At the r2SCAN meta-GGA level, orthorhombic intermetallic ScTi5Co6 (space group #71) shows an occupation n_3d per Sc atom of 2.1, an occupied Sc 3d band center relative to the Fermi level of -2.33 eV, an occupation n_3d per Ti atom of 2.9, an occupied Ti 3d band center relative to the Fermi level of -2.32 eV, an occupation n_3d per Co atom of 7.8 and an occupied Co 3d band center relative to the Fermi level of -2.55 eV.
Experimentally, PbCO3 (Pnma) has a volume of 13.50 Å³/atom (diffraction). According to PET-MAD (a learned potential that was trained on r2SCAN), at its own relaxed structure and not DFT's, cerussite (lead carbonate) (space group #62) has an average volume per atom of 13.6 Å^3/atom.